Simulation summary

1. SnTb₂S₅ [Pbam, #55]: r²SCAN first-step O₂ uptake by mass 1.8 %
2. TiGeO4 [Cmmm]: HSE06 calculated direct band gap 2.937 eV
3. Bi₆TeO₁₂ [R3̄, #148]: r²SCAN calculated smallest direct gap 3.08 eV
4. Pb₂BaAs₂ [R3̄m, #166]: r2SCAN with spin-orbit coupling E_inv (r2SCAN, negative for inverted bands) -0.21 eV
5. Be₂CdTe₃ [C222, #21]: PET-OMat-S (machine-learned potential) average volume per atom 24.3 Å³/atom
6. Al₂GaInAsP₂Sb [Pm, #6]: WC calculated direct band gap 0.242 eV
7. Au₃K₄Cs₂S₂ [Immm, #71]: LDA crystallographic density Dx 5.31 g/cc, DOS at EF 0.12 per eV per atom
8. calcium thiocyanate [Immm, #71]: r2SCAN+rVV10 frequency of the lowest Γ-point optical mode -26 cm-1, highest optical phonon frequency for q → 0 including the nonanalytic term 2146 cm-1
9. wurtzite cadmium selenide: PET-OMAD-S (machine-learned potential) incompressibility 51 GPa; vs experimental value: bulk modulus = 55 GPa
10. potassium calcium chloride [R3c, #161]: r2SCAN+rVV10 crystallographic density Dx 2.13 g/cc, ΔE vs. competing phases 23 meV per atom, cohesive energy (E_coh) 4.03 eV per atom; vs experimental value: KCaCl3 (chlorocalcite, Pnma): density = 2.155 g/cm³ (X-ray cell)
11. sodium tetrafluoroferrate [Fdd2, #43]: r2SCAN+U net spin moment 0.00 μ_B/atom
12. Mo₃Ta [Cmmm, #65]: PET-MAD-S 1.6 (machine-learned potential) average volume per atom 16.3 Å³/atom
13. B₃N₂Sb [I4̄m2, #119]: PBEsol average volume per atom 9.7 Å³/atom
14. HfFe₂Ge [Fm3̄m, #225]: r²SCAN crystallographic density Dx 11.51 g/cc, cohesive energy (E_coh) 5.04 eV per atom
15. γ-chromium oxide hydroxide [Cmc2₁, #36]: r2SCAN+rVV10 crystallographic density Dx 4.06 g/cc, ΔE vs. competing phases 21 meV per atom, cohesive energy (E_coh) 4.91 eV per atom; vs experimental value: CrO(OH) (bracewellite, Pnma): density = 4.286 g/cm³ (X-ray density)
16. CdLi₂Br₄ [Pmn2₁, #31]: r²SCAN clamped-ion dielectric permittivity ε(∞) 3.04
17. cesium bismuth molybdate [Pccm, #49]: r²SCAN calculated smallest direct gap 2.81 eV
18. CaHo3Ni4B16 [I-4m2]: r²SCAN phonon-limited resistivity at 300 K along the most conductive direction (r2SCAN) 29.74 μΩ-cm, resistivity ratio of the least conductive to the most conductive direction at the r2SCAN level 1.14, phonon contribution to the resistivity at 77 K (Ziman formula, r2SCAN meta-GGA) 2.33 μΩ-cm, phonon-limited temperature coefficient of resistivity α (r2SCAN, 300 K) 0.499 % per K, Drude momentum relaxation time at T = 300 K calculated with r²SCAN 29.3 fs, r2SCAN plasma frequency 2.32 eV
19. V6WRe [P4/mmm]: r²SCAN formation enthalpy -0.18 eV per atom
20. HfMoO₇Se [P3, #143]: r2SCAN+D4 formation enthalpy -2.21 eV per atom
21. Co₂BeOF₄ [I4₁/amd, #141]: r2SCAN+U maximal altermagnetic spin-splitting energy 0.28 eV, mean altermagnetic spin-splitting energy ⟨ΔE⟩ 0.033 eV, altermagnetic (AM) stabilisation energy ΔE = min(E_non-AM) − min(EAM) 1.5 meV per magnetic atom
22. RbCaF3 [Pm-3m]: HSE06 calculated bandgap energy 8.77 eV; vs experimental value: band gap = 10.9 eV
23. cubic boron arsenide, under uniaxial strain of +4.5% in the [111] direction, other dimensions fixed: LDA average electron effective mass 0.32 m_e
24. Sr₂BaS₃ [P6₃/mmc, #194]: r2SCAN+rVV10 average volume per atom 28.8 Å³/atom
25. La₂OC₂N₄ [C2/c, #15]: PBE calculated smallest direct gap 3.43 eV
26. cubic zinc sulphide: LAK calculated direct band gap 2.988 eV; vs experimental value: band gap = 3.6 eV (sphalerite, at Γ)
27. silver chromite [P2/m, #10]: PBEsol (remark: doubtful) direction-averaged hole mass mh (harmonic mean) 2.483 m_e
28. CuTiLi₄P₃ [Imm2, #44]: HSE06 calculated bandgap energy 1.55 eV
29. SnFeLu [F4̄3m, #216]: r²SCAN maximum local magnetic moment 2.52 μB, μ_0M_s 0.00 T, Fermi-level spin polarization magnitude 0.0 %, magnetic energy difference ΔE = E_other − EFM (lowest-energy other order) -64 meV per magnetic atom
30. yellow-phase rubidium lead triiodide: r2SCAN+rVV10 crystallographic density Dx 5.28 g/cc, ΔE vs. competing phases -15 meV per atom, cohesive energy (E_coh) 2.81 eV per atom
31. bismuth sodium titanate [R3̄, #148]: r2SCAN+rVV10 crystallographic density Dx 5.33 g/cc, ΔE vs. competing phases 54 meV per atom, cohesive energy (E_coh) 5.72 eV per atom; vs experimental value: Na0.5Bi0.5TiO3 (alloy, rhombohedral perovskite, R3c): density = 6.01 g/cm³ (ceramic, X-ray density, powder XRD Rietveld)
32. InCl [P63mc]: G0W0 from r2SCAN lowest direct r2SCAN+G0W0 bandgap 3.76 eV, energy difference between the lowest direct and fundamental quasiparticle gaps (G₀W₀, r²SCAN starting point) 0.14 eV